{"formula": "Nb3SnH2", "sg": "P42/mmc", "xc": "r²SCAN", "average volume per atom [Å³/atom]": 13}
{"formula": "W3Ta5ZrLa", "sg": "P4/nmm, No. 129", "xc": "r²SCAN", "average volume per atom [Å³/atom]": 20}
{"formula": "hexagonal close-packed Os", "xc": "LDA", "average volume per atom [Å³/atom]": 14, "measured": "volume 13.99 Å³/atom (diffraction)"}
{"formula": "HfCs2Br4F2", "sg": "I4/mmm, No. 139", "xc": "r²SCAN+rVV10", "average volume per atom [Å³/atom]": 32}
{"formula": "Nb3Os", "sg": "Fm-3m", "xc": "r²SCAN", "average volume per atom [Å³/atom]": 17, "measured": "Nb3Os (Pm-3n): volume 16.93 Å³/atom (diffraction)"}
{"formula": "Ge2P", "sg": "F-43m", "xc": "r²SCAN", "average volume per atom [Å³/atom]": 22}
{"formula": "KFeO5S", "sg": "Cc, No. 9", "xc": "r²SCAN", "average volume per atom [Å³/atom]": 14}
{"formula": "epsilon-Ti2N", "xc": "r²SCAN", "average volume per atom [Å³/atom]": 12, "measured": "volume 12.37 Å³/atom (diffraction)"}
{"formula": "Zn2STe", "sg": "P-4m2, No. 115", "xc": "rev-vdW-DF2", "average volume per atom [Å³/atom]": 24}
{"formula": "CrAlF5", "sg": "C2/m, No. 12", "xc": "r²SCAN+U+rVV10", "average volume per atom [Å³/atom]": 12}
{"formula": "hexagonal Y2O2S", "sg": "P-3m1, No. 164", "xc": "PBEsol", "average volume per atom [Å³/atom]": 16}
{"formula": "NbTaHf2C4", "sg": "P4/mmm, No. 123", "xc": "PBEsol", "average volume per atom [Å³/atom]": 12}
{"formula": "TlAgSe2", "sg": "R3m, No. 160", "xc": "PBEsol", "average volume per atom [Å³/atom]": 28, "measured": "TlAgSe2 (P-31m): volume 28.01 Å³/atom (diffraction)"}
{"formula": "ScTa4N5", "sg": "P63/mmc", "xc": "r²SCAN", "average volume per atom [Å³/atom]": 11}
{"formula": "rhombohedral TiBaO3", "case": "uniaxial strain ∥ [0001]: -3%", "xc": "PBEsol", "average volume per atom [Å³/atom]": 12, "measured": "unstrained TiBaO3 (R3m): volume 12.83 Å³/atom (diffraction)"}
{"formula": "V2ZnO6", "sg": "C2, No. 5", "xc": "r²SCAN", "average volume per atom [Å³/atom]": 22}